DFT results

LiZnN [#186] was studied in HSE, where its calculated Eg equals 1.3 eV. When LiZnN (F-43m) is measured, the band gap is 1.91 eV (at an unstated temperature).

Within r²SCANh, Zn₃SiSb₂Te₂ [#115] is found to have a calculated Eg of 0.8 eV.

Cd3HgS4 [Cm] was studied in HSE, where its calculated Eg equals 1.7 eV.

Within r²SCAN, AgAuCd₂ [#225] is found to have a calculated Eg of 0.0 eV.

zinc blende MgTe was studied in revPBE, where its calculated Eg equals 2.3 eV. In experiments on it, the band gap is 3.5 eV (quoted in the Experimental column of Table 1).

Within r²SCAN, L12 TaCo3 [Pm-3m] (-1% uniaxial strain along [001]) is found to have a calculated Eg of 0.0 eV.

Within GGA-PBEsol, WTaC₂ [#44] (using the WMoC₂ cell parameters) is found to have a calculated Eg of 0.0 eV.

Ba₂Si [#62] was studied in HSEsol (remark: doubtful: the step to a band edge, which was taken from another method's bands, may not hold here), where its calculated Eg equals 0.0 eV.

Within HSE06+D3, CdBr₂ [#63] is found to have a calculated Eg of 3.6 eV. In the lab, CdBr2 (R-3m) shows a band gap of 4.5 eV.

Within DD-r²SCANH with spin-orbit coupling, LiGeBr₃ [#173] is found to have a calculated Eg of 3.9 eV.

Na₆BiH₂Br [#194] was studied in HSE, where its calculated Eg equals 2.2 eV.

MoCu₄Be₇ [#156] was studied in r²SCAN, where its calculated Eg equals 0.0 eV.

KFeSe₂ [#15] was studied in r²SCAN+rVV10, where its calculated Eg equals 1.1 eV.

Within GW (G0W0@PBE), ordered ZnS₀.₅Se₀.₅ [#115] (+1.5% isotropic strain within the (001) plane) is found to have a calculated Eg of 2.6 eV.

Rb₂LiVS₄ [#70] was studied in DD-r²SCANH with spin-orbit coupling, where its calculated Eg equals 3.6 eV.

Within PBEsol+D3, the (101̄0) 4H-ZnS surface (6.7 Å thick layer) is found to have a calculated Eg of 2.4 eV. Experimentally, bulk ZnS (4H, P63mc) has a band gap of 3.85 eV.

Within PBE0, BaSr2F6 [I4/mmm] is found to have a calculated Eg of 9.4 eV.

zinc-blende CdS [F-43m] was studied in HSE, where its calculated Eg equals 2.2 eV. Experiment gives it a band gap of 2.5 eV (β, zincblende).

Within HSE, Mg₂ZnTeO₆ [#146] is found to have a calculated Eg of 4.3 eV.

Within HSE, TlGaSn₂Se₆ [#1] is found to have a calculated Eg of 2.5 eV. When TlGaSn2Se6 (trigonal, R3) is measured, the band gap is 1.86 eV.

half-Heusler MgCuSb was studied in SCAN, where its calculated Eg equals 0.0 eV.

Ba₃HgTa₂O₉ [#165] was studied in r²SCANh, where its calculated Eg equals 4.5 eV.

ordered MoSe₁.₅Te₀.₅ [#31] was studied in HSE, where its calculated Eg equals 1.2 eV. In experiments on MoSe1.5Te0.5 (alloy, P63/mmc), the optical gap is 1.42 eV (1 layer, photoluminescence peak).

O3-NaScO₂ [#166] was studied in DFT-LDA, where its calculated Eg equals 4.0 eV.

Within PBE+D3(BJ), LiNbNCl [#187] (+2.4% isotropic strain within the (0001) plane) is found to have a calculated Eg of 0.0 eV.

CaHg(SeO₃)₂ [#14] was studied in HSE, where its calculated Eg equals 4.6 eV.

TaTe₂Br₆ [#2] was studied in HSE, where its calculated Eg equals 1.2 eV.

Within DD-r²SCANH with spin-orbit coupling, ZnP₂O₆ [#5] is found to have a calculated Eg of 10.2 eV.

CsCl-type CsF [Pm-3m] was studied in GW (G0W0@PBE), where its calculated Eg equals 9.0 eV. Measurements on CsF (rock salt, Fm-3m) find a band gap of 9.8 eV (mostly low-temperature values).

Within HSE, Tl₃IBr₂ [#123] is found to have a calculated Eg of 2.4 eV.

Within HSE, K₄WO₄Te [#156] is found to have a calculated Eg of 3.0 eV.

Lu2SbHO2 [Fmm2] was studied in r²SCAN+D3, where its calculated Eg equals 0.0 eV.